First-principles data

With r2SCAN meta-GGA, we obtain for the 119Sn Mössbauer spectrum of Cu6SnGe (Pmm2) an isomer shift at Sn nuclei (CaSnO3 or SnO2 standard) of 1.56 mm/s, a QS(Sn) of -0.21 mm/s, an EFG Vzz (Sn) of 2.53 ×10²¹ V/m² and an EFG asymmetry (Sn) of 0.24.
With optPBE-vdW, we obtain for the S_Se defect in In3Se4 (P-43m) (1 in every 16 substituted) (remark: doubtful: it includes the strain energy of another functional's geometry) a ΔE_sub of -0.19 eV.
Calculations on Co3Fe3Mn2 (R-3m) with MEAM (force field) yield a frequency of the lowest Γ-point optical mode (negative values denote imaginary frequencies) of 41.43 cm-1.
With r2SCAN meta-GGA, we obtain for NbLiO3 (C2/m) an EFG Vzz (Li) of -0.095 ×10²¹ V/m², an EFG asymmetry (Li) of 0.97, a magnitude of the Li quadrupole coupling constant of 0.092 MHz, a highest zero-field quadrupole resonance frequency of the Li nuclei of 0.053 MHz, an EFG Vzz (Nb) of -3.95 ×10²¹ V/m² and an EFG asymmetry (Nb) of 0.07. When NbLiO3 (R3c) is measured, the quadrupole coupling is 0.0552 MHz (for Li, for ⁷Li).
With r2SCAN meta-GGA, we obtain for BiPt4La (F-43m) a density of states at the Fermi level with spin-orbit coupling of 0.57 per eV per atom.
Calculations on PbLi2RbF5 (P4/mmm) with r2SCAN meta-GGA yield an E_hull of 18 meV per atom, a cohesive energy per atom of 4.13 eV atom⁻¹, a D_calc of 5.34 g/cm³ and a ΔEf with SOC of -2.853 eV atom⁻¹.
Calculations on InZnAg2Ca (Imm2) with r2SCAN meta-GGA yield a magnitude of the Zn quadrupole coupling constant of 10.5 MHz, a highest zero-field quadrupole resonance frequency of the Zn nuclei of 2.87 MHz, an EFG Vzz (In) of 7.51 ×10²¹ V/m², an EFG asymmetry (In) of 0.65, a magnitude of the In quadrupole coupling constant of 140 MHz and a highest zero-field quadrupole resonance frequency of the In nuclei of 22.5 MHz.
Calculations on CuPtPd2 (P4/mmm) with EAM (force field) (remark: without LO-TO splitting) yield a highest phonon wavenumber at q = 0 (without LO–TO splitting) of 225 cm-1.
With r2SCAN meta-GGA, we obtain for AuNiZr (I4mm) a density of states at the Fermi level of 0.39 per eV per atom.
Calculations on the (100) surface of Cs2CdPb (Cmcm) with r²SCAN+rVV10 yield a VBM depth below vacuum of 1.73 eV.
With rVV10, we obtain for a nanosheet of beta-TcCl3 (3-layer-thick film) an energy of cleavage of 0.33 J m-2.
With r2SCAN meta-GGA, we obtain for CaUP2 (R-3m) a plasma energy of 1.77 eV, a Fermi velocity vF (rms) of 2.19 ×10⁵ m/s, a product of resistivity and mean free path of 41.5 ×10⁻¹⁶ Ω m², a smallest principal plasma frequency of 1.26 eV, a largest intraband plasma frequency of 1.97 eV and a resistivity × MFP along the best axis of 34.0 ×10⁻¹⁶ Ω m².
Calculations on the V_Ge defect in high-temperature GeS2 (atomic position 4e: 0.34, 0.5, 0.7) with r²SCAN+rVV10 with HSE06 band edges (remark: further charges may be stable) yield a 300 K emission peak width (FWHM) for capture of a VBM hole by the -2 charge state of 0.32 eV.
Calculations on CsBrCl2 (R-3m) with r2SCAN meta-GGA yield a formation energy of -1.31 eV atom⁻¹.
Calculations on S vacancy in 2H-MoS2 (P63/mmc) with r²SCAN+rVV10 with HSE06 band edges yield a ZPL (h⁺ capture at q = -1) of 0.96 eV, a Franck–Condon relaxation energy on hole trapping by the -1 charge state of 0.07 eV, an emission maximum assuming radiative hole capture by a center of charge -1 of 0.89 eV and a 300 K emission peak width (FWHM) for capture of a VBM hole by the -1 charge state of 0.14 eV.
With HSE06 hybrid DFT, we obtain for ZrBaN2 (P4/nmm) a magnetization M of 0.00 μ_B/atom.
With r2SCAN meta-GGA, we obtain for AgGeSiP3 (Cm) a mean onsite force constant of the silver atoms of 80 N/m, a mean onsite force constant of the germanium atoms of 200 N/m, a mean onsite force constant of the silicon atoms of 220 N/m and a mean onsite force constant of the phosphorus atoms of 186 N/m.
Calculations on Ga3In5As8 (R3m) with HSE06 hybrid DFT yield an atomic volume of 26.4 Å^3/atom.
Calculations on Ti3HfN4 (Cmmm) with r2SCAN meta-GGA yield a dip position in the reflection spectrum of 410 nm and a dip reflectivity R_dip of 10 %.
With r²SCAN+rVV10, we obtain for C3H6BiN9O (P2_1/c) a C44 of 14.3 GPa, a C55 of 6.2 GPa, a C66 of 9.1 GPa, a C15 of -1.3 GPa, a C25 of -0.7 GPa and a C35 of 3.5 GPa.
With HSE06 hybrid DFT, we obtain for Co2PbCsBr8 (R-3) a theoretical smallest direct gap of 0.34 eV.
Calculations on Hf4S2Se5Te (P3m1) with HSE06+D3(BJ) (remark: doubtful: it includes the strain energy of another functional's geometry) yield a formation energy of -1.53 eV atom⁻¹.
Calculations on Sm on Pb's site in Pb2SmAl3O8 (Pn-3m) with r²SCAN with HSE06 band edges (remark: further charges may be stable; The perfect crystal gains by a distortion that a defect or a carrier set off in another calculation, so it is probably unstable at 0 K, and these numbers are for the undistorted form) yield a 300 K emission peak width (FWHM) for capture of a VBM hole by the 0 charge state of 0.63 eV.
Calculations on Zn5Dy4Ge6 (Cmc2_1) with r2SCAN meta-GGA yield a n(Ge 4p) per atom summed over filled states of 3.5 and an occupied Ge 4p band center relative to the Fermi level of -3.10 eV.